- Pt<sub>3</sub>SSe<sub>3</sub>Te<sub>2</sub> (Cm), point defect Bi<sub>Te</sub> (site 2 of 2), 1/12 substitution: rVV10 DOS within ~0.4 eV of E<sub>F</sub> 0.298 states/eV per atom
- Cu2FeAsO6 (P1): r²SCAN+U shear modulus of elasticity 67.0 GPa, E-modulus 179 GPa, Poisson ratio (ν) 0.33, calculated density 5.97 g/cm³, bulk modulus (K) 171 GPa, universal anisotropy 0.82
- WNi<sub>2</sub> (I4/mmm), cell parameters taken from NbNi<sub>2</sub>: r²SCAN+rVV10 DOS within ~0.2 eV of E<sub>F</sub> 0.578 states/eV per atom, Fermi-surface average of v<sub>F</sub> 1.715 10⁵ m/s
- Ta4Ru5Zn (P4/mmm): r2SCAN plasma frequency 3.75 eV, Fermi-surface rms average of v<sub>F</sub> 3.64 ×10⁵ m/s, interconnect figure of merit ρλ 14.5 ×10⁻¹⁶ Ω m², lowest Drude plasma frequency 0.98 eV, largest principal value of ω<sub>p</sub> 4.54 eV, ρ<sub>0λ</sub> along the best axis 9.99 ×10⁻¹⁶ Ω m²
- MnTa2NbS8 (Pmm2): r²SCAN+rVV10 C44 7.2 GPa, C55 61.6 GPa, C66 9.3 GPa
- Y<sub>3</sub>Rh<sub>2</sub>PdSn<sub>3</sub> (P-62m): PBEsol + spin-orbit coupling a-axis resistivity at room temperature 54 μΩ·cm, electrical resistivity along the c axis at room temperature 17 μΩ·cm
- Mg<sub>8</sub>Ru<sub>4</sub>AlIn<sub>3</sub> (Imm2): r2SCAN calculated E<sub>g</sub> 0.0 eV
- WO3 (Pnma): r²SCAN + spin-orbit coupling SOC-corrected r2SCAN band gap 1.17 eV [expt.: WO3 (P21/c): band gap 2.76 eV]
- CuAl<sub>5</sub> (Cmcm): optB86b-vdW formation enthalpy 0.0 eV atom⁻¹
- GeSb<sub>2</sub>Te<sub>4</sub> (R3m), point defect Mg<sub>Ge</sub>, doped with 25% magnesium: r²SCAN+rVV10 a-axis length 4.230 Å, c lattice constant 42.74 Å, doped-site bond distance d<sub>avg</sub>, averaged over the 3 nearest neighbours 2.849 Å, relative variation of the volume per atom 0.007 %
- InAlSeS<sub>2</sub> (Cmc2<sub>1</sub>): HSE06+D3 formation enthalpy -0.9 eV atom⁻¹
- Fr<sub>2</sub>PdH<sub>6</sub> (Fm-3m): r2SCAN min. optical phonon freq. at Γ (imag. as negative) 43.93 cm-1, mean electronic dielectric constant ε<sub>∞</sub> 2.763, long-wavelength refractive index n<sub>∞</sub> averaged over polarisation directions 1.662, optical birefringence (extraordinary minus ordinary) 0.000
- Pt<sub>2</sub>NiSn (I4/mmm): HSE06 calculated E<sub>g</sub> 0.0 eV
- Ti2Bi (I4/mmm): r2SCAN DOS at E<sub>F</sub> with SOC 0.46 per eV per atom
- AgRhF<sub>6</sub> (P-1), Rh(3d) photoemission peak, reference: rhodium, in space group 225: r2SCAN core-level shift excluding final-state screening 1.48 eV
- Sc<sub>4</sub>AgInAl<sub>2</sub> (R-3m): r2SCAN reflectance at a wavelength of 450 nm 47 %, reflectance at a wavelength of 550 nm 52 %, reflectance at a wavelength of 633 nm 55 %, reflectance at a wavelength of 650 nm 55 %
- Ca<sub>2</sub>Sn<sub>2</sub>S<sub>5</sub> (Cmc2<sub>1</sub>): r²SCAN+rVV10 shifted to the HSE06 gap n<sub>a</sub>(589 nm) 2.70, index of refraction along b at a wavelength of 589 nm 2.72, n (E ∥ c, λ = 589 nm) 2.89
- Y<sub>2</sub>Pt<sub>3</sub>Zn (P6<sub>3</sub>/mmc): r2SCAN real relative permittivity (n² − k²) at 633 nm 2.2, imaginary part of the relative permittivity at 633 nm 21
- Sc<sub>2</sub>MgNi (P4/mmm): r2SCAN bulk modulus B<sub>0</sub> 66 GPa
- TmFePd<sub>6</sub>(101) surface (P4/mmm): r2SCAN WF 4.4 eV
- Lu<sub>2</sub>Sc<sub>2</sub>HfN<sub>4</sub> (Cm): LAK (remark: doubtful: it includes the strain energy of another functional's geometry) formation enthalpy -1.7 eV atom⁻¹
- half-Heusler TiPtSn: r2SCAN shear modulus of elasticity 63.2 GPa, E-modulus 166 GPa, Poisson ratio (ν) 0.32, calculated density 10.1 g/cm³, bulk modulus (K) 151 GPa, universal anisotropy 0.14
- ScIr<sub>2</sub>Si (Cmcm): r2SCAN C44 69.7 GPa, C55 113 GPa, C66 111 GPa
- CdCN<sub>2</sub> (R-3m): r2SCAN average volume per atom 13 Å^3/atom [expt.: volume 13.10 Å³/atom (diffraction)]